Computed values

- TcP3 (Pnma), holes: HSE06 + SOC thermoelectric power at 900 K and a carrier density of 1e+18 cm⁻³ 255 μV/K, thermoelectric power at 900 K and a carrier density of 1e+19 cm⁻³ 506 μV/K, thermoelectric power at 900 K and a carrier density of 1e+20 cm⁻³ 325 μV/K, thermoelectric power at 900 K and a carrier density of 1e+21 cm⁻³ 152 μV/K
- glassy SnGaInZnOx (Sn:Ga:In:Zn = 55:21:19:5): r²SCAN+rVV10 (remark: a learned potential made the glass) mass per unit volume 6.281 g cm⁻³, Young's modulus 116.254 GPa, mean cation coordination number 5.419, mean bond length ⟨d⟩ 2.047 Å, energy of formation ΔEf -1.784 eV per atom
- K₂Co(SeO₃)₂ (C2/m, No. 12): r²SCAN+U paramagnetic Curie–Weiss temperature -31 K
- RbLiHfSe₃ (rubidium lithium hafnium selenide) (P2₁/m, No. 11): HSE06 calculated band gap 1.90 eV
- NiPt2Au (R-3m): r²SCAN Fermi-level density of states 0.53 per eV per atom
- intermetallic Sc₂Ir₂Ga₃ (C2/m, No. 12): r²SCAN resistivity × MFP, worst axis 18.6 ×10⁻¹⁶ Ω m²
- wolframite-type MgMoO₄: revPBE+D3 (remark: of the electrons alone, at long wavelengths) optical index n 2.19, n_max − n_min 0.281 [measured: MgMoO4 (C2/m): refractive index 1.84 (powder, at 589 nm, greatest principal value, grain immersion in white light)]
- PbAc2CoO6 (P21/c): r²SCAN+U electron effective mass along [010] 0.44 mₑ, electron effective mass at 13° from the normal to the ab plane 0.55 mₑ, electron effective mass me* at 13° from a 0.59 mₑ
- cubic TiN(100)/tetragonal Rb₂HgO₂(001) interface: r²SCAN+rVV10 (remark: this method failed a lab check: work of separation) separation work 1.98 J m-2
- intermetallic Ca₄AuZn₂ (I4/mmm, No. 139): r²SCAN principal component of the electric field gradient at the calcium site 2.30 ×10²¹ V/m², size of the Ca NMR quadrupolar coupling CQ 2.27 MHz, max. NQR freq. (Ca) 0.486 MHz, principal component of the electric field gradient at the zinc site -0.96 ×10²¹ V/m², EFG asymmetry (Zn) 0.93
- SrMg₃SiN₄ (I4₁/a, No. 88), Sr vacancy: r²SCAN with HSE06 band edges (remark: further charges may be stable) zero-phonon energy for electron capture at a centre of charge -1 2.80 eV, lattice relaxation energy for electron capture by the -1 charge state 0.56 eV, mean energy of the phonons coupled to electron capture by a center of charge -1 68 meV, lower bound on the HR factor for electron capture at charge -1 8.3, configuration-coordinate crossing-point barrier for electron capture by the -1 charge state 2.22 eV, emission maximum assuming radiative electron capture by a center of charge -1 2.24 eV
- Li₃RhO₄ (lithium rhodium oxide) (Cmmm, No. 65): vdW-DF2 (remark: not the ground state) electronic DOS in a window of about ±0.2 eV centered on the Fermi energy 0.135 states/eV per atom, spin polarisation near the Fermi level -30.77 %, largest atomic spin magnetic moment 0.872 Bohr magnetons
- rock-salt RbF: revTPSS E_f -2.61 eV per atom [measured: formation enthalpy -133 kcal/mol (298 K)]
- RbLaSe₄ (rubidium lanthanum selenide) (P4/nbm, No. 125), temperature: 300 K: r²SCAN+rVV10 lattice thermal conductivity κL of an individual 100 nm crystallite along the a axis 1.4 W/(m·K), lattice thermal conductivity along the b axis within a single 100 nm grain 1.4 W/(m·K), lattice contribution to the thermal conductivity along c within one grain of size 100 nm 0.59 W/(m·K)
- intermetallic Pd₂AuZn₃ (P4/mmm, No. 123): r²SCAN volume-normalised absorption cross-section of a small spherical particle in water over 400–700 nm 32 μm²/μm³, volume-normalised absorption cross-section of a small spherical particle in water over 700–1350 nm 1.9 μm²/μm³
- AlB2-type TaB₂ (P6/mmm, No. 191): Meep, on r²SCAN wire-grid PER at 365 nm 17.1 dB, wire grid polarizer transmission (365 nm) 61 %
- glassy Si-Mg-Ba-Al-O-N (cation ratio Si:Mg:Ba:Al = 62:17:11:10, N/(N+O) = 0.2): r²SCAN+rVV10 (remark: a learned potential made the glass) constant-volume specific heat (harmonic approximation, 500 K) 0.808 J/(g K), constant-volume specific heat (harmonic approximation, 600 K) 0.855 J/(g K)
- W2PtRu (Amm2): LDA (remark: doubtful: it includes the strain energy of another functional's geometry) E_f -0.05 eV per atom
- ScPd₇As₂ (scandium palladium arsenide) (I4/mmm, No. 139): r²SCAN interband ε2 averaged over 800–2500 nm 25
- Ru₃Ga₂Ge (ruthenium gallium germanide) (Cmmm, No. 65): r²SCAN resistivity × MFP, worst axis 9.98 ×10⁻¹⁶ Ω m²
- intermetallic BaRuGa₃ (Pm3̄m, No. 221): r²SCAN (remark: metallic, and in good metals electrons carry most of the heat) Pugh's ductility index (B/G) 1.74, longitudinal wave speed cL 4.69 km/s, transverse elastic wave velocity vt 2.68 km/s, mean acoustic wave velocity 2.98 km/s, Debye temperature θD 314 K, κL,min 0.70 W/(m·K)
- glassy SiLaPOx (Si:La:P = 60:30:10): r²SCAN+rVV10 (remark: a learned potential made the glass) mass per unit volume 3.702 g cm⁻³, Young's modulus 65.706 GPa, mean cation coordination number 4.943, mean bond length ⟨d⟩ 2.007 Å, energy of formation ΔEf -3.170 eV per atom
- SiS₂ (P2₁/c, No. 14), Al incorporated on the Si sublattice, growth conditions giving the lowest defect formation energy: r²SCAN+rVV10 with HSE06 band edges (remark: further charges may be stable) formation energy at the VBM for charge state 0 1.12 eV, formation energy at the VBM for charge state -1 2.28 eV
- Ti2Au8Al (Immm): r²SCAN principal component of the electric field gradient at the titanium site -2.43 ×10²¹ V/m², EFG asymmetry (Ti) 0.50, size of the Ti NMR quadrupolar coupling CQ 14.5 MHz, max. NQR freq. (Ti) 3.03 MHz, principal component of the electric field gradient at the aluminum site 3.35 ×10²¹ V/m², EFG asymmetry (Al) 0.24